Calculated properties

[DD-r2SCANH] ammonium chloride phase III: excess of the least direct gap over the band gap by DD-r2SCANH = 0.00 eV
[r2SCAN+rVV10] Sr2GaSn (space group Amm2): spin polarisation of the current, negative for the minority spin = 0.0 %, root-mean-square Fermi velocity = 4.29 10⁵ m/s, lowest plasma frequency of any direction = 0.95 eV, resistivity times mean free path = 45.7 10⁻¹⁶ Ω m², resistivity times mean free path, along the best axis = 19.7 10⁻¹⁶ Ω m², resistivity times mean free path, along the worst axis = 215.7 10⁻¹⁶ Ω m²
[MACE-MPA-0+D3(BJ) (machine-learned potential)] ZrPbS₂F₂ (space group No. 99), nanosheet, 1 layer: cleavage energy = 0.95 J/m2
[r2SCAN] CaLaO₄B (space group No. 155): density = 4.49 g/cm³, cohesive energy = 6.67 eV/atom
[r2SCAN, with polar phonons by Feynman's polaron] Zn₂GeSe₄ (space group No. 82): mass of the electrons' large polaron = 0.179 mₑ
[r2SCAN] AuGd (space group No. 62): bulk modulus = 86 GPa
[r2SCAN] YLaB₄C₄ (space group No. 83): volume = 11.0 Å³/atom
[MEAM (force field)] B2 CoAl (space group Pm-3m): volume = 11.7 Å³/atom
[PBE] SnNiMnLi (space group No. 216): formation energy = -0.07 eV/atom
[PBE] Fe₄YSi₂ (space group No. 58): formation energy = -0.48 eV/atom
[r2SCAN] AuAsI₄ (space group No. 5): volume = 40.3 Å³/atom
[PBE+D3(BJ)] Ga2AsSb (space group Pmm2), neutral Ga vacancy (next to 3 As and 1 Sb), 24-atom cell, from the pure elements (remark: doubtful: it includes the strain energy of another functional's geometry): formation energy = 2.73 eV
[r2SCAN+D4] SiNH₅I₂ (space group No. 31): density = 2.76 g/cm³, energy above competing phases = 63 meV/atom
[r2SCAN+rVV10] Ni₃K₂As₃ (space group No. 187): spin polarisation of the current, negative for the minority spin = 0.0 %, root-mean-square Fermi velocity = 3.33 10⁵ m/s, lowest plasma frequency of any direction = 0.90 eV, resistivity times mean free path = 22.1 10⁻¹⁶ Ω m², resistivity times mean free path, along the best axis = 8.4 10⁻¹⁶ Ω m², resistivity times mean free path, along the worst axis = 118.3 10⁻¹⁶ Ω m²
[r2SCAN] Zn₅Nb₃Zr₈ (space group No. 221), no spin: volume = 19.1 Å³/atom
[PBEsol with the coupling to phonons] CaMg2 (space group P63/mmc): Sommerfeld coefficient γ = 5.28 mJ/(mol K²)
[HSE06] Zn2(SeO3)Cl2 (space group Pccn): calculated band gap = 5.67 eV
[r2SCAN] Ag₃BCl₆ (space group No. 12): density = 3.69 g/cm³, energy above competing phases = 28 meV/atom, cohesive energy = 3.06 eV/atom
[PBEsol on HSE06 bands with spin–orbit coupling] cubic zinc telluride: electron mobility at 300 K (mean over directions) = 1431 cm²/(V s), electron mobility at 300 K (in the strained plane, on average) = 1431 cm²/(V s), electron mobility at 300 K (normal to the strained plane) = 1431 cm²/(V s), hole mobility at 300 K (mean over directions) = 167.0 cm²/(V s), hole mobility at 300 K (in the strained plane, on average) = 167.0 cm²/(V s), hole mobility at 300 K (normal to the strained plane) = 167.0 cm²/(V s) [expt.: electron mobility = 340 cm²/(V s) (zincblende, 300 K, intrinsic), hole mobility = 100 cm²/(V s) (zinc blende, approximate)]
[r2SCAN+U] CsMnF2 (space group P4/mmm): density = 4.58 g/cm³
[r2SCAN+rVV10] Ta₂SrK₂O₇ (space group No. 139): density = 6.23 g/cm³, energy above competing phases = -43 meV/atom, cohesive energy = 6.42 eV/atom
[r2SCAN] φ-AgIn2 (space group I4/mcm), +1% biaxial strain in the (001) plane: resistivity at 300 K = 14.2 μΩ cm
[Stillinger-Weber (force field)] zinc-blende ZnSe, +2.4% biaxial strain in the (001) plane: volume = 23.3 Å³/atom [expt.: unstrained ZnSe (F-43m): volume = 22.55 Å³/atom (diffraction)]
[HSEsol] CaAl2Si2-type BaMg2As2 (space group P-3m1): calculated least direct gap = 2.21 eV, density = 4.23 g/cm³, energy above competing phases = -126 meV/atom